{"compound": "Ca2CdPb", "space_group": "Fm-3m", "method": "r²SCAN", "shear modulus G [GPa]": 27, "tensile modulus [GPa]": 65}
{"compound": "B4PN3", "space_group": "P-43m", "method": "GFN1-xTB (tight binding)", "directionally averaged hole effective mass (harmonic mean) [m₀]": 0.557, "Voigt–Reuss–Hill shear modulus [GPa]": 240.7, "Young's modulus (Voigt–Reuss–Hill average) [GPa]": 566.7, "Γ-point frequency of the computational cell's topmost phonon branch [cm^-1]": 1081, "alloy formation enthalpy from the F-43m parent compounds BP and BN [meV/atom]": 416.8, "Poisson's ratio (Hill)": 0.177}
{"compound": "Ta", "space_group": "Im-3m", "method": "PBEsol", "average volume per atom [Å³/atom]": 17.6, "lab value": "volume = 18.01 Å³/atom (diffraction)"}
{"compound": "ordered In0.5Al0.5As0.5Sb0.5", "space_group": "P3m1", "method": "PET-OMAD-S (machine-learned potential)", "remark": "without LO-TO splitting", "highest optical phonon frequency at Γ [cm^-1]": 332}
{"compound": "Hg3SO4", "space_group": "C2", "system": "start: r²SCAN", "method": "GW (G₀W₀@r²SCAN)", "calculated band gap Eg [eV]": 2.89}
{"compound": "MnFeSiN3", "space_group": "Cc", "method": "r²SCAN", "largest atom-resolved magnetic moment [μ_B]": 3.67, "magnetic polarization J [T]": 0.00, "energetic preference for ferromagnetism over the lowest-lying alternative ordering [meV per magnetic atom]": -441}
{"compound": "AgCdI3", "space_group": "R-3", "method": "HSE06", "calculated band gap Eg [eV]": 2.88}
{"compound": "Hf5GaSn3", "space_group": "P6_3/mcm", "method": "PBEsol, quasi-harmonic to first order", "mean linear CTE (300–1000 K, PBEsol) [×10⁻⁶ K⁻¹]": 9.3, "PBEsol coefficient of linear thermal expansion (CLTE) at room temperature, averaged over the three axes [×10⁻⁶ K⁻¹]": 9.0, "average Grüneisen parameter at room temperature (PBEsol)": 1.68, "(∂P/∂T)_V at room temperature from PBEsol [MPa/K]": 3.36}
{"compound": "scheelite-type lead molybdate", "method": "PBEsol", "conduction-band effective mass [m₀]": 0.96}
{"compound": "AuAg2Cd", "space_group": "P-3m1", "method": "PBEsol", "DOS near EF (about ±0.2 eV) [states/eV per atom]": 0.281, "avg. Fermi velocity vF [10⁵ m/s]": 11.37, "Voigt–Reuss–Hill shear modulus [GPa]": 28.85, "Young's modulus (Voigt–Reuss–Hill average) [GPa]": 80.04, "elastic tensor component C11 [GPa]": 156.4, "elastic tensor component C12 [GPa]": 109.2}
{"compound": "antimony telluroiodide (SbTeI)", "space_group": "Pnma", "method": "r²SCAN", "optical dielectric constant": 11.20}
{"compound": "Ga-doped Ge with a doping level of 10^20.15 cm⁻³ and a growth temperature of 900 °C", "method": "r²SCAN", "remark": "in holes, at the solubility limit", "log₁₀(doping limit/cm⁻³)": 20.94}
{"compound": "Cs4OCl2", "space_group": "C2/m", "method": "HSE06", "calculated Eg (direct) [eV]": 3.13}
{"compound": "La4Ge3S12", "space_group": "R3c", "method": "HSE06", "calculated Eg (direct) [eV]": 3.06}
{"compound": "actinium oxychloride (AcOCl)", "space_group": "P4/nmm", "method": "r²SCAN+rVV10", "static dielectric constant κ": 12.5}
{"compound": "gamma-PdCl2", "space_group": "P21/c", "method": "rev-vdW-DF2", "average volume per atom [Å³/atom]": 22.2, "lab value": "PdCl2 (Pnnm): volume = 23.33 Å³/atom (diffraction)"}
{"compound": "K2MnCoF6", "space_group": "P4/mmm", "system": "+2.4% [100] uniaxial strain, lateral dimensions fixed", "method": "PBEsol", "remark": "not the ground state", "average nearest-neighbor distance [Å]": 2.205, "shortest Co–X distance (X in the first shell) [Å]": 2.037, "largest Co–ligand distance in the first coordination shell [Å]": 2.086}
{"compound": "LiRhTiO4", "space_group": "Imma", "method": "r²SCAN", "net magnetization [μB/atom]": 0.00}
{"compound": "cesium hexafluorogermanate (Cs2GeF6)", "space_group": "Fm-3m", "method": "PBEsol", "lowest q = 0 optical phonon frequency ν_opt (minus sign if imaginary) [cm^-1]": 61.03}
{"compound": "TiSnS2Se2", "space_group": "P2/m", "system": "-2% biaxial strain in the (100) plane", "method": "optB88-vdW", "DOS near EF (about ±0.2 eV) [states/eV per atom]": 0.248, "strain energy per atom [meV/atom]": 7.166, "average of the two in-plane principal stresses (tension taken as positive) [GPa]": -2.364}
{"compound": "YScN2", "space_group": "P3m1", "method": "PBEsol", "E_form [eV/atom]": -1.79}
{"compound": "β-beryllium oxide", "system": "+2.25% shear deformation between [100] and [001]", "method": "SevenNet-l3i5 (machine-learned potential)", "strain energy per atom [meV/atom]": 1.462, "stress in shear [GPa]": 2.851}
{"compound": "Re2BeB", "space_group": "Cmcm", "method": "r²SCAN", "average volume per atom [Å³/atom]": 10.7}
{"compound": "Rb4Fe3Cl12", "space_group": "R-3m", "method": "r²SCAN+U+rVV10 fit to orders", "Weiss temperature θ from a fit to spin-configuration energies [K]": -27}